Calculated properties

In2Mg2S3Te2 (P-3m1) by HSE06+D3(BJ) -> theoretical band gap 1.92 eV
Zn16PO15 (Cm) by B3LYP -> theoretical band gap 1.51 eV
AsPO2F6 (P-1), under 2 GPa by vdW-DF3-opt1 -> theoretical band gap 4.92 eV
MgBa2Te3O12 (R-3m) by HSE06 -> theoretical band gap 3.54 eV
Mn2MoN (R3m), +1% biaxial strain in the (11-20) plane by HSE06 -> theoretical band gap 0.00 eV
RuTiP (P-62m), (10-10) surface, d_slab = 21.5 Å by PBEsol -> theoretical band gap 0.00 eV [experimental value: bulk RuTiP (P-62m): band gap = 0 eV (a metal, no gap)]
C8H8BrN3O2S (P-1) by HSE06 -> theoretical band gap 3.85 eV
NpOCl2 (Immm) by r2SCAN+rVV10 -> theoretical band gap 1.42 eV
SnCuLaS3 (Pnma) by r²SCAN -> theoretical band gap 1.18 eV
La2CrO6 (C2/c) by HSE06 -> theoretical band gap 3.30 eV [experimental value: band gap = 2.39 eV (powder, diffuse reflectance absorption edge)]
CaAgAs (P63mc) by HSE06 -> theoretical band gap 0.52 eV
MnCu2O5 (P-1) by HSE06 -> theoretical band gap 1.32 eV
C14H14ClNO4 (P-1) by HSE06 -> theoretical band gap 2.69 eV
dirubidium disulfide (P-62m) by HSE06 -> theoretical band gap 2.68 eV
InLaSr2Se4 (P2/m) by HSE06 -> theoretical band gap 0.46 eV
Heusler MnPd2Sb by r²SCAN -> theoretical band gap 0.00 eV
Ga3In3S2Te4 (Cm) by GW (G0W0@PBEsol) -> theoretical band gap 1.54 eV
SnGaZnSb3 (Imm2), (100) surface, d_slab = 8.8 Å by r²SCAN -> theoretical band gap 0.00 eV
Rb4GeBr6 (R-3c) by HSE06 -> theoretical band gap 4.40 eV
ordered Ba0.125Sr0.875Sn2 (Pm) by optB88-vdW -> theoretical band gap 0.00 eV
Hg2GeTe4 (I-4) by G0W0 with spin-orbit coupling -> theoretical band gap 0.60 eV [experimental value: band gap = 0.4 eV (polycrystal, Goldsmid-Sharp estimate from the measured Seebeck maximum)]
Sc3CuN2S2 (P-4m2) by optB88-vdW -> theoretical band gap 1.11 eV
Ta3ScO6 (P6322) by HSE06 -> theoretical band gap 2.05 eV
C3S8 (P-1) by HSE06+D3 -> theoretical band gap 2.52 eV